r2SCAN+rVV10 run on Br₈CeK₂Pb [P2/m] finished: formation energy per atom = -1.61 eV per atom
r2SCAN+rVV10 run on Ge₂Sb₅Sn₂ [P3̄m1] finished: formation energy per atom = 0.02 eV per atom
DFT (r2SCAN) run on Hf₆Se₂Zn [P6̄2m] finished: formation energy per atom = -0.57 eV per atom
DFT (r2SCAN) run on Li₄Np₃S₈Y [R3̄m] finished: formation energy per atom = -1.95 eV per atom
mBEEF run on NiTaTi₂ [P4/mmm] finished: formation energy per atom = -0.19 eV per atom
r2SCAN+rVV10 run on In2Te3 [C2/m] finished: formation energy per atom = -0.37 eV per atom [measured: In2Te3 (F-43m): formation enthalpy = -191.7 kJ/mol]
hybrid DFT (HSE06) run on La₃O₆Y [Ia3̄] finished: formation energy per atom = -3.56 eV per atom
WC run on LuO₈ScV₂ [I4̄m2] finished: formation energy per atom = -3.16 eV per atom
BEEF-vdW run on Ba₂CoSi [R3m] finished: formation energy per atom = -0.18 eV per atom
SCAN+rVV10 run on NiPt₂Si₃Ti₃ [Cm] (remark: doubtful: it includes the strain energy of another functional's geometry) finished: formation energy per atom = -1.08 eV per atom
DFT-PBEsol run on BaLaNSe [Pca2₁] finished: formation energy per atom = -1.60 eV per atom
DFT (r2SCAN) run on paramelaconite (Cu₄O₃) finished: formation energy per atom = -0.65 eV per atom
DFT (r2SCAN) run on yttrium gallium garnet (Ga₅O₁₂Y₃) finished: formation energy per atom = -2.82 eV per atom
hybrid DFT (HSE06) run on Cs2PbF6 [Fm-3m] (remark: doubtful: it includes the strain energy of another functional's geometry) finished: formation energy per atom = -2.47 eV per atom
DFT (r2SCAN) run on chalcopyrite CuInS₂ [I4̄2d] finished: formation energy per atom = -0.65 eV per atom [measured: formation enthalpy = -222 kJ/mol (from 902 to 1,110 K, by Knudsen-cell mass spectrometry)]
MACE-MPA-0 (machine-learned potential) run on Ir₂Ti₂Zn [P4/mbm] finished: formation energy per atom = -0.62 eV per atom